Simulation summary

r2SCAN+rVV10 gives YPaSe4 [C2/m] (at 300 K) a κL of 6.5 W/mK, an isotope-pure lattice thermal conductivity (LTC) of 6.6 W/mK, a lattice contribution to the thermal conductivity with 100 nm grains of 3.7 W/mK, a lattice thermal diffusivity (D_lat) of 4.9 mm²/s, an isochoric heat capacity Cv of 1.32 MJ/(m³ K) and a Cv-weighted anharmonic phonon linewidth as % of frequency of 0.96.

DFT-r2SCAN predicts that LiDyP4O12 [C2/c] (at T = 600 K) has a lattice thermal conductivity along the a axis of 1.9 W/mK, a b-axis lattice thermal conductivity of 1.8 W/mK and a lattice thermal conductivity along [001] of 1.6 W/mK.

DFT-r2SCAN gives Eu2MgSi2O7 [P-421m] (at 600 K) a lattice thermal conductivity along the a axis of 1.6 W/mK, a b-axis lattice thermal conductivity of 1.6 W/mK and a lattice thermal conductivity along [001] of 0.91 W/mK.

DFT-r2SCAN gives Ba2IrO4 [I4_1/acd] (at T = 300 K) (remark: metallic, and in good metals electrons carry most of the heat; the lattice part leaves out scattering by electrons, so may be too high) a κL of 2.7 W/mK, an isotope-pure lattice thermal conductivity (LTC) of 2.7 W/mK, a lattice contribution to the thermal conductivity with 100 nm grains of 2.2 W/mK, a lattice thermal diffusivity (D_lat) of 1.2 mm²/s, an isochoric heat capacity Cv of 2.31 MJ/(m³ K) and a Cv-weighted anharmonic phonon linewidth as % of frequency of 4.9.

DFT-r2SCAN predicts that YAgOTe [P4/nmm] (at T = 300 K) has a κL of 1.7 W/mK, an isotope-pure lattice thermal conductivity (LTC) of 1.7 W/mK, a lattice contribution to the thermal conductivity with 100 nm grains of 1.6 W/mK, a lattice thermal diffusivity (D_lat) of 0.92 mm²/s, an isochoric heat capacity Cv of 1.85 MJ/(m³ K) and a Cv-weighted anharmonic phonon linewidth as % of frequency of 6.7.

DFT-r2SCAN gives Cu2AlBS4 [I-4] (at T = 600 K) a lattice thermal conductivity along the a axis of 3.0 W/mK, a b-axis lattice thermal conductivity of 3.0 W/mK and a lattice thermal conductivity along [001] of 3.6 W/mK.

DFT-r2SCAN predicts that HfFeRuSn [F-43m] (at T = 600 K) has a κL of 8.8 W/mK, an isotope-pure lattice thermal conductivity (LTC) of 9.2 W/mK, a lattice contribution to the thermal conductivity with 100 nm grains of 6.7 W/mK, a lattice thermal diffusivity (D_lat) of 3.4 mm²/s, an isochoric heat capacity Cv of 2.59 MJ/(m³ K) and a Cv-weighted anharmonic phonon linewidth as % of frequency of 0.77.

r2SCAN+rVV10 gives ThNBr [P4/nmm] (at T = 600 K) a κL of 3.9 W/mK, an isotope-pure lattice thermal conductivity (LTC) of 3.9 W/mK, a lattice contribution to the thermal conductivity with 100 nm grains of 3.4 W/mK, a lattice thermal diffusivity (D_lat) of 2.1 mm²/s, an isochoric heat capacity Cv of 1.88 MJ/(m³ K) and a Cv-weighted anharmonic phonon linewidth as % of frequency of 2.2.

DFT-r2SCAN predicts that AlB2-type CrB2 (at T = 300 K) (remark: metallic, and in good metals electrons carry most of the heat; the lattice part leaves out scattering by electrons, so may be too high) has a κL of 82 W/mK, an isotope-pure lattice thermal conductivity (LTC) of 91 W/mK, a lattice contribution to the thermal conductivity with 100 nm grains of 28 W/mK, a lattice thermal diffusivity (D_lat) of 25 mm²/s, an isochoric heat capacity Cv of 3.30 MJ/(m³ K) and a Cv-weighted anharmonic phonon linewidth as % of frequency of 0.62. In experiments on it, the thermal conductivity is 22.3 W/(m K) (AlB2 type).

DFT-r2SCAN gives GeO [P212121] (at 300 K) a κL of 2.6 W/mK, an isotope-pure lattice thermal conductivity (LTC) of 2.7 W/mK, a lattice contribution to the thermal conductivity with 100 nm grains of 2.0 W/mK, a lattice thermal diffusivity (D_lat) of 1.2 mm²/s, an isochoric heat capacity Cv of 2.22 MJ/(m³ K) and a Cv-weighted anharmonic phonon linewidth as % of frequency of 2.8.

r2SCAN+rVV10 gives Ge3TeSe2 [P3m1] (at 600 K) a κL of 1.1 W/mK, an isotope-pure lattice thermal conductivity (LTC) of 1.1 W/mK, a lattice contribution to the thermal conductivity with 100 nm grains of 1.0 W/mK, a lattice thermal diffusivity (D_lat) of 0.66 mm²/s, an isochoric heat capacity Cv of 1.70 MJ/(m³ K) and a Cv-weighted anharmonic phonon linewidth as % of frequency of 6.9.

DFT-r2SCAN gives Ba3Ti2O7 [Fmm2] (at T = 300 K) a κL of 4.1 W/mK, an isotope-pure lattice thermal conductivity (LTC) of 4.1 W/mK, a lattice contribution to the thermal conductivity with 100 nm grains of 2.9 W/mK, a lattice thermal diffusivity (D_lat) of 1.7 mm²/s, an isochoric heat capacity Cv of 2.37 MJ/(m³ K) and a Cv-weighted anharmonic phonon linewidth as % of frequency of 3.7.

r2SCAN+U predicts that Co2TeO6 [P4_2/mnm] (at T = 600 K) has a lattice thermal conductivity along the a axis of 14 W/mK, a b-axis lattice thermal conductivity of 14 W/mK and a lattice thermal conductivity along [001] of 23 W/mK.

r2SCAN+rVV10 gives AuAl5Te8 [P-42m] (at T = 600 K) a κL of 0.62 W/mK, an isotope-pure lattice thermal conductivity (LTC) of 0.62 W/mK, a lattice contribution to the thermal conductivity with 100 nm grains of 0.56 W/mK, a lattice thermal diffusivity (D_lat) of 0.47 mm²/s, an isochoric heat capacity Cv of 1.32 MJ/(m³ K) and a Cv-weighted anharmonic phonon linewidth as % of frequency of 7.0.

DFT-r2SCAN predicts that Ba3Sc2O5F2 [I4/mmm] (at T = 300 K) has a lattice thermal conductivity along the a axis of 4.4 W/mK, a b-axis lattice thermal conductivity of 4.4 W/mK and a lattice thermal conductivity along [001] of 1.9 W/mK.

r2SCAN+rVV10 gives Sr2Ca2Bi2O [I4/mmm] (at T = 300 K) a κL of 3.1 W/mK, an isotope-pure lattice thermal conductivity (LTC) of 3.1 W/mK, a lattice contribution to the thermal conductivity with 100 nm grains of 2.1 W/mK, a lattice thermal diffusivity (D_lat) of 2.3 mm²/s, an isochoric heat capacity Cv of 1.39 MJ/(m³ K) and a Cv-weighted anharmonic phonon linewidth as % of frequency of 3.4.

DFT-r2SCAN predicts that O3-KCrS2 (at T = 300 K) has a κL of 9.6 W/mK, an isotope-pure lattice thermal conductivity (LTC) of 9.8 W/mK, a lattice contribution to the thermal conductivity with 100 nm grains of 7.2 W/mK, a lattice thermal diffusivity (D_lat) of 5.2 mm²/s, an isochoric heat capacity Cv of 1.84 MJ/(m³ K) and a Cv-weighted anharmonic phonon linewidth as % of frequency of 1.1.

DFT-r2SCAN predicts that SrPd(SeO3)2 [C2/c] (at T = 600 K) has a lattice thermal conductivity along the a axis of 0.93 W/mK, a b-axis lattice thermal conductivity of 1.8 W/mK and a lattice thermal conductivity along [001] of 1.4 W/mK.

r2SCAN+rVV10 gives InAsSe [Pnma] (at 300 K) a κL of 5.3 W/mK, an isotope-pure lattice thermal conductivity (LTC) of 5.4 W/mK, a lattice contribution to the thermal conductivity with 100 nm grains of 3.2 W/mK, a lattice thermal diffusivity (D_lat) of 3.6 mm²/s, an isochoric heat capacity Cv of 1.48 MJ/(m³ K) and a Cv-weighted anharmonic phonon linewidth as % of frequency of 1.4.

r2SCAN+rVV10 gives NiPdS4 [C2/c] (at 600 K) a κL of 2.9 W/mK, an isotope-pure lattice thermal conductivity (LTC) of 2.9 W/mK, a lattice contribution to the thermal conductivity with 100 nm grains of 2.3 W/mK, a lattice thermal diffusivity (D_lat) of 1.3 mm²/s, an isochoric heat capacity Cv of 2.18 MJ/(m³ K) and a Cv-weighted anharmonic phonon linewidth as % of frequency of 4.7.

r2SCAN+rVV10 gives SrYScTe4 [P2/m] (at 600 K) a lattice thermal conductivity along the a axis of 1.8 W/mK, a b-axis lattice thermal conductivity of 1.9 W/mK and a lattice thermal conductivity along [001] of 1.2 W/mK.

r2SCAN+U gives Ba3MnTa2O9 [P-3m1] (at T = 600 K) a lattice thermal conductivity along the a axis of 2.6 W/mK, a b-axis lattice thermal conductivity of 2.6 W/mK and a lattice thermal conductivity along [001] of 2.1 W/mK.

DFT-r2SCAN gives eulytite (Bi4Si3O12) (at T = 300 K) a κL of 2.5 W/mK, an isotope-pure lattice thermal conductivity (LTC) of 2.6 W/mK, a lattice contribution to the thermal conductivity with 100 nm grains of 1.6 W/mK, a lattice thermal diffusivity (D_lat) of 1.2 mm²/s, an isochoric heat capacity Cv of 2.09 MJ/(m³ K) and a Cv-weighted anharmonic phonon linewidth as % of frequency of 2.4. Measurements on it find a thermal conductivity of 3.29 W/(m K) (single crystal, 298 K, thermal diffusivity and specific heat).

DFT-r2SCAN gives Pb2NdAl3O8 [Pn-3m] (at T = 300 K) a κL of 1.6 W/mK, an isotope-pure lattice thermal conductivity (LTC) of 1.6 W/mK, a lattice contribution to the thermal conductivity with 100 nm grains of 1.5 W/mK, a lattice thermal diffusivity (D_lat) of 0.81 mm²/s, an isochoric heat capacity Cv of 2.00 MJ/(m³ K) and a Cv-weighted anharmonic phonon linewidth as % of frequency of 5.3.

r2SCAN+U gives Ba2FeUO6 [Fm-3m] (at 300 K) a κL of 5.1 W/mK, an isotope-pure lattice thermal conductivity (LTC) of 5.1 W/mK, a lattice contribution to the thermal conductivity with 100 nm grains of 4.1 W/mK, a lattice thermal diffusivity (D_lat) of 2.1 mm²/s, an isochoric heat capacity Cv of 2.40 MJ/(m³ K) and a Cv-weighted anharmonic phonon linewidth as % of frequency of 2.6.

DFT-r2SCAN predicts that AgTaS3 [Cmcm] (at T = 300 K) has a lattice thermal conductivity along the a axis of 5.5 W/mK, a b-axis lattice thermal conductivity of 1.3 W/mK and a lattice thermal conductivity along [001] of 6.2 W/mK.

DFT-r2SCAN gives Rb3V5O14 [P31m] (at T = 300 K) a lattice thermal conductivity along the a axis of 1.3 W/mK and a b-axis lattice thermal conductivity of 1.3 W/mK.

r2SCAN+U predicts that FeOsO4 [I4_1md] (at T = 600 K) has a lattice thermal conductivity along the a axis of 7.4 W/mK, a b-axis lattice thermal conductivity of 7.4 W/mK and a lattice thermal conductivity along [001] of 7.5 W/mK.

DFT-r2SCAN predicts that O3-type NaCrS2 (at T = 600 K) has a lattice thermal conductivity along the a axis of 5.5 W/mK, a b-axis lattice thermal conductivity of 5.5 W/mK and a lattice thermal conductivity along [001] of 1.8 W/mK.

DFT-r2SCAN gives La4O4Se3 [Amm2] (at T = 300 K) a lattice thermal conductivity along the a axis of 4.6 W/mK, a b-axis lattice thermal conductivity of 5.9 W/mK and a lattice thermal conductivity along [001] of 2.8 W/mK.

r2SCAN+U gives ZnCoO3 [C2/c] (at T = 600 K) a lattice thermal conductivity along the a axis of 3.5 W/mK, a b-axis lattice thermal conductivity of 5.3 W/mK and a lattice thermal conductivity along [001] of 6.2 W/mK.

DFT-r2SCAN predicts that Ti6O11(OH)2 [C2/m] (at 300 K) has a lattice thermal conductivity along the a axis of 3.0 W/mK, a b-axis lattice thermal conductivity of 8.0 W/mK and a lattice thermal conductivity along [001] of 6.4 W/mK.